First-principles data

## Ta4NbMo5 (101) surface [#123], 9.4 Å film
DFT-PBEsol results
surface formation energy: 3.51 J/m^2

## Ag4In4Te7Se [#1]
MS0 results
remark: doubtful: it includes the strain energy of another functional's geometry
enthalpy of formation: -0.27 eV per atom

## Ca3Mn2N4 [#12]
DFT (r2SCAN) results
shear modulus μ: 58.7 GPa
Young's modulus: 146 GPa
Poisson's ratio: 0.25
calculated density: 3.73 g/cm³
K: 94.1 GPa
universal elastic anisotropy index: 0.55

## MoGe2 (102) surface [#62]
r2SCAN+rVV10 results
surface formation energy: 1.89 J/m^2

## Cd5SSe2Te2 [#160]
HSE12s results
theoretical energy gap: 0.00 eV

## ScRu2P2 [#139], neutral Vac_Sc center, 25-atom cell
r2SCAN+SOC results
near-Fermi-level density of states (DOS, window half-width ≈ 0.4 eV): 0.378 states/eV per atom

## CoPt3O6 [Cmmm]
r2SCAN+U results
main component V_zz of the EFG tensor at Co: 7.97 ×10²¹ V/m²
η of the EFG at Co: 0.08
unsigned quadrupole coupling constant (QCC) of Co: 80.9 MHz
highest zero-field quadrupole resonance frequency of the Co nuclei: 17.3 MHz

## 2H-SnS2 [#164]
DFT-PBE results
lattice parameter a: 3.702 Å
unit cell dimension c: 6.976 Å
experiment: a = 3.645 Å (CdI2 type (C6))

## Ba16CuZn3Ga4N16 [#44]
optB86b-vdW results
average volume per atom: 22.1 Å³ per atom

## cubic double perovskite Pb2MgWO6
DFT (r2SCAN) results
highest zero-field quadrupole resonance frequency of the O nuclei: 0.093 MHz

## W2C (010) [Pbcn]/ZnO (10-10) [P6_3mc]
r2SCAN+rVV10 results
remark: this method failed a lab check: work of separation
separation work: 2.76 J/m^2

## Ca0.5Pb0.5Zr0.75Sn0.25O3/Ba0.5Sr0.5TiO3 on Ca0.5Pb0.5Zr0.75Sn0.25O3(001)
a dielectric-dependent hybrid+SOC results
remark: this method failed a lab check: barrier for electrons
conduction band step from Ca0.5Pb0.5Zr0.75Sn0.25O3 to Ba0.5Sr0.5TiO3: -1.810 eV

## D024 HfPt3 [#194]
HSE06+SOC results
number density of carriers of each sign without doping at 300 K: 3.4e+20 cm⁻³
number density of carriers of each sign without doping at 600 K: 3.5e+20 cm⁻³
number density of carriers of each sign without doping at 900 K: 3.9e+20 cm⁻³

## CsTl2CrCl6 [P21/c]
r2SCAN+U+rVV10 results
enthalpy of formation: -1.50 eV per atom

## La2Zn4Ga3Al [#115]
DFT (r2SCAN) results
La 5d PDOS at E_F (states/eV/La atom): 0.55
La 4f PDOS at E_F (states/eV/La atom): 0.078
Zn 3d PDOS at E_F (states/eV/Zn atom): 0.013
Ga 4s PDOS at E_F (states/eV/Ga atom): 0.024
Ga 4p PDOS at E_F (states/eV/Ga atom): 0.31
Al 3p PDOS at E_F (states/eV/Al atom): 0.23

## C6H12Cl2CuN4O4 [#14]
r2SCAN+rVV10 results
closest N–H contact distance: 1.02 Å
closest C–H contact distance: 1.09 Å
closest C–O contact distance: 1.26 Å
closest Cu–O contact distance: 1.94 Å
closest H–Cl contact distance: 2.23 Å

## Ba3CaPu2O9 [#164]
DFT (r2SCAN) results
modulus of the Pu atomic spin moment with SO coupling: 2.56 Bohr magnetons

## GaAl2As3 [#9]
hybrid DFT (HSE06) results
theoretical minimum direct energy gap: 2.35 eV

## Ca5Mg4Ga [P4/mmm]
DFT (r2SCAN) results
average volume per atom: 29.7 Å³ per atom

## Mg2HfTiO6 [#146]
DFT (r2SCAN) results
average volume per atom: 10.8 Å³ per atom

## BaAg2VS4 [#23]
DFT (r2SCAN) results
average on-site harmonic force constant for silver: 54 N/m
average on-site harmonic force constant for barium: 52 N/m
average on-site harmonic force constant for vanadium: 263 N/m
average on-site harmonic force constant for sulfur: 104 N/m

## KAuH [C2/m]
DFT (r2SCAN) results
mean Bader effective charge Q_B of K: 0.81 e
mean Bader effective charge Q_B of Au: -0.45 e
mean Bader effective charge Q_B of H: -0.37 e

## URu2Pt [P4/mmm], interstitial H
DFT (r2SCAN) results
single-atom hydrogen binding energy in the host: -0.38 eV
excess volume of the cell with one added H atom over the pristine cell: 3.5 Å^3
net cell magnetic moment change ΔM for one added H atom: 0.00 Bohr magnetons

## Cd2SeS [#115], at 300 K
r2SCAN+rVV10 results
frequency below which phonons contribute 50% of κ_L: 27 cm⁻¹
frequency below which phonons contribute 90% of κ_L: 61 cm⁻¹

## PdAu2Ga3 [#26]
DFT (r2SCAN) results
spectral width of the indefinite-permittivity range: 0.00 eV
mean ε2 over 800–2500 nm (interband only, no Drude term): 50

## Mg6Ni [#2]
DFT (r2SCAN) results
stiffness matrix element C44: 36.2 GPa
stiffness matrix element C55: 41.3 GPa
stiffness matrix element C66: 34.0 GPa
stiffness matrix element C14: -0.4 GPa
stiffness matrix element C15: 11.4 GPa
stiffness matrix element C16: 19.3 GPa

## Al5P3AsSb [#160]
DFT-PBEsol results
minimum optical phonon frequency ω_min at the Γ point (imaginary modes negative): 45.65 cm⁻¹
κ_L perpendicular to c at 300 K: 28.95 W/(m K)

## ScAlSi [#189]
DFT (r2SCAN) results
worst-axis ρ_0λ: 29.8 ×10⁻¹⁶ Ω m²

## C13H18N2OS [#9]
r2SCAN+rVV10 results
density-of-states mass of conduction electrons: 15 mₑ
300 K effective density of conduction-band states N_C: 1.4e+21 cm⁻³
energy of the next conduction band above the lowest one: 0.00 eV
m_h: 4.5 mₑ
hole density-of-states effective mass: 5.5 mₑ
N_v at 300 K: 3.2e+20 cm⁻³

## Rb2O (111) [Fm-3m]/RbH (100) [Fm-3m], coincidence cell 2
r2SCAN+rVV10 results
separation work: 0.262 J/m^2
shortest nearest-neighbor distance across the interface: 2.86 Å
interface dipole: -0.581 eV

## WIrO4 [#65]
DFT (LDA) results
near-Fermi-level density of states (DOS, window half-width ≈ 0.2 eV): 0.270 states/eV per atom

## Th2Pd [#140]
DFT (r2SCAN) results
average volume per atom: 26.6 Å³ per atom
experiment: volume 26.48 Å³/atom (diffraction)